La2GeI2 (R-3m, #166) was studied in r²SCAN+rVV10, where its E_form equals -1.49 eV atom⁻¹.

Within DFT (PBE), Nb (Im-3m) is found to have a K_0 of 171 GPa. Experimentally, it has a bulk modulus of 175.7 GPa (isothermal, diamond anvil cell XRD).

A 2D form of CdCl2-type CoCl2 (3 layers) was studied in hybrid DFT (HSE06), where its largest local spin magnetic moment μ_spin equals 2.639 Bohr magnetons.

Within VASP (PBEsol), (Mg, Te)-codoped GaAs (10^18.9 and 10^18.8 cm⁻³, respectively) grown at 1000 °C with anion share 0.65 under a hydrogen partial pressure of 10^−1 bar and post-annealed at 475 °C is found to have a log₁₀ of the hole density in cm⁻³ of 18.21, a thermal ionisation energy of the acceptor of 0.0202 eV, a log₁₀ of the charge carried by compensating defects in e per cm³ of 18.78 and a supersaturation Δμ of -0.179 eV.

NbCoGe (P4/nmm, #129) was studied in DFT (r2SCAN), where its D_calc equals 8.80 g/cm³, its formation energy with respect to competing phases equals 131 meV atom⁻¹, its crystal binding energy relative to isolated atoms equals 5.39 eV atom⁻¹ and its density of states at the Fermi level equals 0.40 per eV per atom.

Within rev-vdW-DF2, Zn2NCl (Pna2_1, #33) is found to have a D_calc of 4.38 g/cm³ and a formation energy with respect to competing phases of -96 meV atom⁻¹.

LuRh2In2 (I4/mmm) was studied in DFT (r2SCAN), where its total magnetic moment per atom equals 0.00 μ_B/atom.

Ho4O4(BO3)Cl (P21/c) was studied in r²SCAN+rVV10, where its D_calc equals 7.71 g/cm³ and its formation energy with respect to competing phases equals -12 meV atom⁻¹.

rock-salt BaO (Fm-3m) was studied in DFT (PBE), where its C44 equals 35.66 GPa, its VRH Poisson's ratio equals 0.279, its polycrystalline P-wave velocity equals 4.493 km s⁻¹, its aggregate shear-wave velocity V_S equals 2.487 km s⁻¹ and its elastic Debye temperature θ_D equals 295.0 K. Measurements on it find a C44 of 34 GPa (NaCl structure), a Poisson's ratio of 0.256 (rock salt, single crystal, 298 K, Hill average from single-crystal constants, ultrasonic pulse), a longitudinal speed of sound of 4.489 km/s (rock salt, 280 K, adiabatic, Hill average of single-crystal constants, ultrasonic pulse), a transverse speed of sound of 2.473 km/s (rock salt, 280 K, adiabatic, Hill average of single-crystal constants, ultrasonic pulse) and a Debye temperature of 291 K (NaCl type, from elastic constants).

Within DFT (PBEsol), HfTi2N3 (P-3m1, #164) is found to have a lowest optical phonon frequency at Γ (imaginary shown as negative) of 146.5 cm⁻¹, a ρ_ph(300 K) in the ab plane of 18.82 uOhm cm, a phonon-limited resistivity along the c axis at 300 K of 17.22 uOhm cm, an electron-phonon coupling strength λ of 0.652 and an electronic MFP λ_e (T = 300 K) of 4.572 nm.

2H-LiNbS2 (-0.5% uniaxial strain along [0001]) was studied in DFT (PBEsol), where its lowest optical phonon frequency at Γ (imaginary shown as negative) equals 62.91 cm⁻¹, its mean phonon thermal conductivity κ_ph at a temperature of 300 K equals 15.97 W m-1 K-1, its lattice contribution to the thermal conductivity normal to the c axis at 300 K equals 21.86 W m-1 K-1, its lattice thermal conductivity parallel to c (300 K) equals 4.191 W m-1 K-1 and its average κ_L at 300 K (isotopically pure) equals 16.24 W m-1 K-1.

Within DFT (r2SCAN), Ti2Mn2AuAl (C2/m, #12) is found to have a D_calc of 7.44 g/cm³, a crystal binding energy relative to isolated atoms of 4.13 eV atom⁻¹ and a density of states at the Fermi level of 0.453 per eV per atom.

Within hybrid DFT (HSE06), NaMgAs (F-43m, #216) is found to have a calculated E_gap of 1.73 eV.

Within DFT (r2SCAN), Li3N (R3m, #160) is found to have a D_calc of 1.71 g/cm³, a formation energy with respect to competing phases of 38 meV atom⁻¹ and a crystal binding energy relative to isolated atoms of 2.79 eV atom⁻¹. Experiment gives Li3N (P6/mmm) a density of 1.28 g/cm³.

Fe3Co2Cu7 (P-4m2, #115) was studied in DFT (PBEsol), where its density of states N(E) averaged over approximately E_F ± 0.4 eV equals 0.882 states/eV per atom, its spin polarization P close to the Fermi level equals -62.69 % and its largest local spin magnetic moment μ_spin equals 2.593 Bohr magnetons.

spinel Y2CdSe4 (Fd-3m, #227) was studied in r²SCAN+rVV10, where its D_calc equals 5.05 g/cm³, its formation energy with respect to competing phases equals 3 meV atom⁻¹ and its crystal binding energy relative to isolated atoms equals 4.74 eV atom⁻¹.

Within DFT (r2SCAN), Mo2Ag5Zn13 (R-3m, #166) is found to have a mean atomic volume of 14.8 A^3/atom.

Within DFT (r2SCAN), Ba3Fe8As8 (P4/mmm, #123) is found to have a max. atomic moment of 2.90 Bohr magnetons, a saturation magnetization of 0.00 T, a magnitude of the spin polarization at the Fermi level of 0.0 % and an energy of the lowest non-ferromagnetic order relative to the ferromagnetic state of -271 meV per magnetic atom.

Within DFT (PBEsol), Heusler HfPd2Al (at 4 GPa) is found to have a mean atomic volume of 15.6 A^3/atom.

Within DFT (PBEsol), antiperovskite Sc3BIn (Pm-3m) is found to have a D_calc of 4.335 g/cm³, a mean nearest-neighbour (NN) spacing of 2.511 Å, a unit cell dimension a of 4.638 Å and an avg. NN distance at the In site (12 neighbors) of 3.280 Å. Measurements on Sc3BIn (Pm-3m) find a = 4.56 Å (diffraction).

TlY2Te6 (I4/mmm, #139) was studied in DFT (r2SCAN), where its α_sol (flat surface) equals 44 %, its plasmonic quality factor −ε_1/ε_2 at 633 nm equals 0.00, its reflectance (633 nm) equals 55 % and its visible light transmission (VLT) at 10 nm film thickness equals 68 %.

Within hybrid DFT (HSE06), KSi2N3 (P2_1/c, #14) is found to have an E_form of -0.88 eV atom⁻¹.

Within DFT (r2SCAN), ScIr2Si2 (I4/mmm, #139) is found to have an E_form of -1.06 eV atom⁻¹.

Lu3NS3 (R3c) was studied in hybrid DFT (HSE06), where its calculated E_gap equals 3.33 eV.

BaPbLaFeO6 (P-1) was studied in r²SCAN+U, where its mean atomic volume equals 13.9 A^3/atom.

Within DFT (PBEsol), LiMg2Pt2 (Immm) is found to have a D_calc of 8.97 g/cm³ and a density of states at the Fermi level of 0.27 per eV per atom.

Within revPBE, Ag2Cd (R-3m, #166) is found to have a mean atomic volume of 19.6 A^3/atom.

Within r²SCAN+U, K2Cr3SbO8 (P2_1/c, #14) is found to have a total magnetic moment per atom of 0.00 μ_B/atom.

Within r²SCAN+rVV10, FeNbO4 (P2_12_12, #18) is found to have an energy of the lowest non-ferromagnetic order relative to the ferromagnetic state of -199 meV per magnetic atom.

ScOBr (Pmmn, #59) was studied in DFT (r2SCAN) (remark: or more), where its effective electron mass m_n* in the direction of largest mass equals 50 m_0 and its largest principal effective mass of holes equals 50 m_0.

Within hybrid DFT (HSE06), Fe2O3 (C2/c, #15) is found to have a total magnetic moment per atom of 0.50 μ_B/atom. As measured, Fe2O3 (γ) has a saturation moment per atom of 0.46 μB (0 K).

Ba2MnI2F4 (I4/mmm, #139) was studied in r²SCAN+rVV10, where its D_calc equals 4.81 g/cm³ and its crystal binding energy relative to isolated atoms equals 4.55 eV atom⁻¹.